Table 4. First ionisation energy of some elements
Element	IE (kJ/mol)
lithium	520
platinum	864